Calculated properties

orthorhombic gadolinium osmium boride GdOsB2 [Pnma]
functional: r2SCAN
volume: 12.6 Å³/atom

indium phosphide InP, -2% biaxial strain in the (110) plane
functional: Vashishta (force field)
volume: 24.7 Å³/atom
experiment: unstrained InP (F-43m): volume 25.41 Å³/atom (diffraction)